Calculated properties

Hg on S's site in MgHg2S3 (space group Cmc21) was studied in HSE06, where its (2+/1+) charge transition level above the VBM equals 1.70 eV, its (2+/1+) charge transition level below the CBM equals 0.05 eV, its (1+/0) charge transition level above the VBM equals 1.74 eV and its (1+/0) charge transition level below the CBM equals 0.01 eV.
In experiments on Bi2OS2 (P4/nmm), the optical gap is 0.99 eV (from a Tauc plot that assumes a direct transition, at an unstated temperature, by diffuse reflectance, on a powder). Within rVV10, Bi₂OS₂ (space group C2/m) is found to have a computed direct gap Eg,dir of 1.275 eV.
Within r2SCAN+rVV10, hexagonal Hf(101̄0)/monoclinic Ba₂TiO₄(001), fit 2 (remark: this method failed a lab check: work of separation) is found to have a work per unit area to separate the interface into two free surfaces of 1.42 J m⁻².
K3PaPu2Se6 (space group C2/m) was studied in r2SCAN+rVV10, where its nearest-neighbour Pa–Se distance equals 2.89 angstrom, its nearest-neighbour Pu–Se distance equals 2.97 angstrom and its nearest-neighbour K–Se distance equals 3.27 angstrom.
Experimentally, FeF3 (R-3c) has a refractive index of 1.541 (at 589 nm, in the basal plane) and a refractive index of 1.552 (at 589 nm, along c). Within r2SCAN+U+rVV10 shifted to the HSE06 gap, iron trifluoride (space group R3̄) is found to have an ordinary refractive index at 589 nm of 1.59 and a refractive index for 589 nm light polarised parallel to the c-axis of 1.51.
Within r2SCAN+rVV10, RbGdZnSe3 (space group Cmcm) is found to have an electron band mass of 4.60 m_0.
Within r2SCAN+U, Na₃Co(NO₂)₆ (space group R3̄) is found to have an energy above the convex hull of 123 meV atom⁻¹ and a mass density of 2.59 g/cm3.
Within r2SCAN, Ti₂Rh₂Au (space group P4/mbm) is found to have a bulk resistivity times mean free path along the axis where the product is largest of 15.2 ×10⁻¹⁶ Ω m².
Si→Ga substitution at the CoSi₂/Si(111) interface (type A) (sheet concentration of 1.95×10¹⁴ atoms/cm²) was studied in HSE06 (remark: an idealized interface; the same calculation in r2SCAN failed its lab check), where its ΔΦBn (doped − undoped) equals 0.29 eV.
Within r2SCAN+U, KNaNp2Br8 (space group P-1) is found to have a μ_0M_s of 0.21 T.
Si on Ti's site in amorphous SrTiO3 (mean over sites) was studied in HSE06 (remark: this method missed its lab check; a learned potential made the glass; only 1 of 6 sites gave a value), where its ε_vert(0→+1) − E_VBM equals -0.29 eV and its vertical transition level (0 → +1), depth below the conduction band minimum equals 5.25 eV.
Within r2SCAN, Ca3MgPt3 (space group Cmcm) is found to have an unscreened Drude plasma frequency ħω_p of 3.63 eV, an unscreened plasma energy (minimum over polarisation directions) of 3.34 eV, a lowest plasmon energy ħω_pl of 8.40 eV, a quasi-static Q_LSPR (−ε1/ε2) at 633 nm of 0.31, a solar absorptance of an opaque sample of 44 % and a visible light transmittance of a 10 nm film of 46 %.
Within r2SCAN+rVV10, ordered Mg₀.₅Cd₀.₅Te (space group I4̄2d) is found to have an electron effective mass in the ab plane of 0.17 m_0 and an electron effective mass me* along the c direction of 0.17 m_0.
Within HSE06, a TiSi₂O₆(111̄) slab (space group C2/c) (O termination above Si, from the bulk band edges) is found to have a conduction band minimum below the vacuum level of 4.35 eV.
thiophosphoryl trifluoride (space group Pmn2₁) was studied in LDA, where its V/N equals 16.2 Å^3/atom.
Experiment gives BiCoO3 (P4mm) an ordered moment of 2.93 μB (tetragonal, for Co, 300 K). Within r2SCAN+U, tetragonal BiCoO3 (space group P4mm) is found to have a maximum spin moment within an atomic sphere of 2.72 μ_B.